Simulation summary

crystal & case & expt. & theory & volume [Å³ per atom] \\
\hline
B-Ta2O5 & under biaxial strain of +1.5% in the (001) plane & unstrained Ta2O5 (Pmmm): volume 12.73 Å³/atom (diffraction) & HSE06 & 12.2 \\